Calculated properties

Au(110) deposited on Na2Te(110), fit 4 | r2SCAN+rVV10 (remark: this method failed a lab check: work of separation) | work of separation: 1.08 J/m²
ordered In1.75Ga0.25O3 (space group C2/c, no. 15), interstitial Ga | r2SCAN with HSE06 band edges (remark: further charges may be stable) | transition level above valence band (+3/+2): 2.44 eV | transition level below conduction band (+3/+2): 0.22 eV | transition level above valence band (+2/+1): 2.56 eV | transition level below conduction band (+2/+1): 0.10 eV | transition level above valence band (+1/0): 2.63 eV | transition level below conduction band (+1/0): 0.02 eV
bismuth gallium selenide BiGaSe2 (space group R-3m, no. 166), (01-15) face | r2SCAN+rVV10 | surface energy: 0.26 J/m²
cesium lead chloride Cs4PbCl6 (space group R-3c, no. 167) | r2SCAN+rVV10 | calculated band gap: 4.55 eV [observed: optical gap 4.37 eV (optical absorption)]
Co2C (space group Pnnm), -1.2% uniaxial strain along [100] | DFT-HSE06 | calculated band gap: 0.00 eV
lanthanum dialuminide (space group Imma, no. 74) | DFT-r2SCAN | mean interband ε2 from 800 to 2500 nm: 35
Cu1 N2 S2 Zr2 (space group P2/m, no. 10) | DFT-PBEsol | shear modulus: 42 GPa | Young's modulus: 113 GPa
barium calcium arsenide Ba2CaAs2 (space group P2_1/c, no. 14) | r2SCAN+rVV10 | bulk over shear modulus: 2.47 | longitudinal sound speed: 3.42 km/s | transverse sound speed: 1.76 km/s | mean sound speed: 1.97 km/s | Debye temperature: 179 K | minimum lattice thermal conductivity: 0.36 W/(m K)
TiCoIrAl intermetallic (space group F-43m, no. 216) | DFT-r2SCAN | colour CIELAB (L*): 73 | colour CIELAB (a*): -1 | colour CIELAB (b*): -7 | colour CIELAB (C*): 7
TiNb14Sn intermetallic (space group P4/mmm, no. 123), 119Sn Mössbauer spectrum | DFT-r2SCAN | isomer shift against CaSnO3 or SnO2 (Sn): 1.42 mm/s | quadrupole splitting (Sn): 0.08 mm/s | field gradient Vzz (Sn): -0.93 ×10²¹ V/m² | field gradient's asymmetry (Sn): 0.00
C4A3 (space group I-43m, no. 217) | DFT-r2SCAN | strongest Raman line: 340 cm-1 | strongest Raman line percent of area: 29 | strongest Raman line efficiency: 14 ×10⁻⁹ per cm per sr | total Raman efficiency: 47 ×10⁻⁹ per cm per sr | mean electronic permittivity: 2.60
TmOI (space group P4/nmm) | r2SCAN+rVV10 | bulk modulus: 40 GPa